Calculated properties

W2Ir3Co3 in P-6m2, #187 (+0.75% biaxial strain in the (11-20) plane) was studied in PBEsol, where its cell parameter a equals 5.376 angstrom, its cell length c equals 4.216 angstrom, its density ρ equals 17.76 g/cm^3, its average distance from each atom to its closest neighbor equals 2.605 angstrom, its minimum distance from Ir to its nearest neighbors equals 2.596 angstrom and its maximum distance from Ir to its first-shell neighbors equals 2.759 angstrom.
In2S in R-3m was studied in PBEsol, where its cell parameter a equals 3.837 angstrom and its cell length c equals 34.09 angstrom.
Within r2SCAN, Hg substituting for Al (site 2 of 3) in ScIn2Al3N6 in Cm (1 in 9) is found to have a cell parameter a of 12.30 angstrom, a b-axis length of 3.341 angstrom, a cell length c of 7.868 angstrom, an average of the 4 shortest interatomic distances from the doping site of 2.250 angstrom and a relative change in mean atomic volume of 2.984 %.
V substituting for Ta (10-fold site) in Ta2Ni3 in P4/nmm (1 in 16) was studied in r2SCAN, where its cell parameter a equals 3.131 angstrom, its cell length c equals 13.59 angstrom, its average of the 10 shortest interatomic distances from the doping site equals 2.519 angstrom and its relative change in mean atomic volume equals -0.852 %.
Within PBEsol, UB2C in Pmma, #51 is found to have a cell parameter a of 5.982 angstrom, a b-axis length of 3.439 angstrom, a cell length c of 4.067 angstrom, a density ρ of 10.78 g/cm^3 and an average distance from each atom to its closest neighbor of 1.737 angstrom. In experiments on it, a = 6.034, b = 3.518, c = 4.107 Å (powder diffraction, on the paper's own axes).
ordered Na3AlAs1.5P0.5 in Cm, #8 was studied in r2SCAN, where its cell parameter a equals 15.13 angstrom, its b-axis length equals 6.121 angstrom, its cell length c equals 6.859 angstrom, its density ρ equals 2.623 g/cm^3, its average distance from each atom to its closest neighbor equals 2.677 angstrom and its interaxial angle β in the conventional cell equals 116.8 °.
Within r2SCAN, ordered Mg0.5Zn0.5O in R-3m, #166 (+1.6% uniaxial strain along [0001]) is found to have a cell parameter a of 2.986 angstrom, a cell length c of 29.82 angstrom, a density ρ of 5.266 g/cm^3, an average distance from each atom to its closest neighbor of 2.116 angstrom, a minimum distance from Mg to its nearest neighbors of 2.099 angstrom and a maximum distance from Mg to its first-shell neighbors of 2.115 angstrom.
AuGa in Pnma, #62 was studied in r2SCAN, where its cell parameter a equals 6.087 angstrom, its b-axis length equals 3.665 angstrom and its cell length c equals 6.362 angstrom. Measurements on AuGa (Pnma) find a = 6.267, b = 3.421, c = 6.397 Å (diffraction, on the paper's own axes).
Within r2SCAN, FeSi5 in I4/mcm, #140 is found to have a cell parameter a of 5.815 angstrom, a cell length c of 9.170 angstrom, a density ρ of 4.204 g/cm^3, an average distance from each atom to its closest neighbor of 2.360 angstrom, a minimum distance from Si to its nearest neighbors of 2.293 angstrom and a maximum distance from Si to its first-shell neighbors of 2.696 angstrom.
L21 Ru2MnSi was studied in r2SCANh, where its cell parameter a equals 5.878 angstrom. In the lab, Ru2MnSi (Fm-3m) shows a = 5.887 Å (powder).
Within r2SCAN, YAgSe2 in P2/m, #10 is found to have a cell parameter a of 6.954 angstrom, a b-axis length of 4.190 angstrom, a cell length c of 7.232 angstrom, a density ρ of 5.591 g/cm^3, an average distance from each atom to its closest neighbor of 2.697 angstrom and an interaxial angle β in the conventional cell of 90.71 °. In experiments on YAgSe2 (orthorhombic, AgErSe2 type, P212121), the density is 5.79 g/cm³ (X-ray density).
La2S3 in Pnma was studied in rVV10, where its cell parameter a equals 7.668 angstrom, its b-axis length equals 4.182 angstrom and its cell length c equals 15.993 angstrom. As measured, La2S3 (Pnma) has a = 7.66, b = 4.22, c = 15.95 Å (diffraction, on the paper's own axes).
CH3Cl3Sn in Pnma (at 6 GPa) was studied in r2SCAN+D3(BJ), where its cell parameter a equals 5.920 angstrom, its b-axis length equals 8.521 angstrom, its cell length c equals 9.308 angstrom, its density ρ equals 3.397 g/cm^3, its average distance from each atom to its closest neighbor equals 1.680 angstrom and its minimum distance from C to its nearest neighbors equals 1.078 angstrom. When CH3Cl3Sn (Pnma) is measured, a = 6.411, b = 9.564, c = 10.637 Å (293 K, diffraction, on the paper's own axes).
Sn2Ge5Se2Te5 in Cm, #8 was studied in r2SCAN, where its cell parameter a equals 7.798 angstrom, its b-axis length equals 4.197 angstrom and its cell length c equals 24.38 angstrom.
3R-molybdenum diselenide in R3m, #160 (-0.8% uniaxial strain along [0001]) was studied in r2SCAN+D3(BJ), where its cell parameter a equals 3.307 angstrom, its cell length c equals 19.30 angstrom, its density ρ equals 6.920 g/cm^3, its average distance from each atom to its closest neighbor equals 2.526 angstrom, its minimum distance from Se to its nearest neighbors equals 2.526 angstrom and its maximum distance from Se to its first-shell neighbors equals 2.527 angstrom. In the lab, unstrained MoSe2 (3R, R3m) shows a = 3.296 Å. In the lab, unstrained MoSe2 (P63/mmc) shows a density of 6.9 g/cm³.
Within r2SCAN, TiIr2Ga in I4/mmm, #139 is found to have a cell parameter a of 4.077 angstrom, a cell length c of 6.885 angstrom, a density ρ of 14.57 g/cm^3, an average distance from each atom to its closest neighbor of 2.668 angstrom and a shortest nearest-neighbor distance of 2.668 angstrom.
Ti4Rh5Cu in P4/mmm was studied in r2SCAN, where its cell parameter a equals 3.129 angstrom and its cell length c equals 14.62 angstrom.
Within r2SCAN, B4 magnesium selenide (+0.75% biaxial strain in the (11-20) plane) is found to have a cell parameter a of 4.238 angstrom, a cell length c of 6.865 angstrom, a density ρ of 3.236 g/cm^3, an average distance from each atom to its closest neighbor of 2.578 angstrom, a minimum distance from Mg to its nearest neighbors of 2.578 angstrom and a maximum distance from Mg to its first-shell neighbors of 2.590 angstrom. Experiment gives unstrained MgSe (cubic) a density of 4.2 g/cm³. Experiment gives unstrained MgSe (hexagonal, P63mc) a = 4.145, c = 6.723 Å.
In4Ga3P2As5 in R3m, #160 was studied in r2SCAN, where its cell parameter a equals 4.140 angstrom, its cell length c equals 71.47 angstrom, its density ρ equals 5.188 g/cm^3 and its average distance from each atom to its closest neighbor equals 2.503 angstrom.
Within PBEsol, Cs2AuCdI in P4/nmm (at 4 GPa) is found to have a cell parameter a of 4.697 angstrom, a cell length c of 15.06 angstrom, a density ρ of 7.016 g/cm^3, an average distance from each atom to its closest neighbor of 3.236 angstrom, a minimum distance from Au to its nearest neighbors of 2.795 angstrom and a maximum distance from Au to its first-shell neighbors of 2.795 angstrom.
Within PBEsol, chalcopyrite copper aluminum diselenide is found to have a cell parameter a of 5.555 angstrom and a cell length c of 11.031 angstrom. Experimentally, it has a = 5.602 Å (chalcopyrite).
Within r2SCAN, Ge substituting for Ta in Li7TaO6 in R3 (1 in 4) is found to have a cell parameter a of 5.507 angstrom, a cell length c of 14.44 angstrom, an average of the 6 shortest interatomic distances from the doping site of 1.928 angstrom and a relative change in mean atomic volume of -1.238 %.
VAl4O7 in Cmcm, #63 was studied in HSE06, where its cell parameter a equals 12.79 angstrom, its b-axis length equals 7.194 angstrom and its cell length c equals 5.981 angstrom.
K3VO4 in I-42m (+2% biaxial strain in the (001) plane) was studied in r2SCAN, where its cell parameter a equals 5.707 angstrom, its cell length c equals 9.945 angstrom, its density ρ equals 2.381 g/cm^3, its average distance from each atom to its closest neighbor equals 2.073 angstrom, its minimum distance from O to its nearest neighbors equals 1.721 angstrom and its maximum distance from O to its first-shell neighbors equals 1.721 angstrom. Experiment gives unstrained K3VO4 (β, I-42m) a = 5.93, c = 8.11 Å (powder, X-ray diffraction).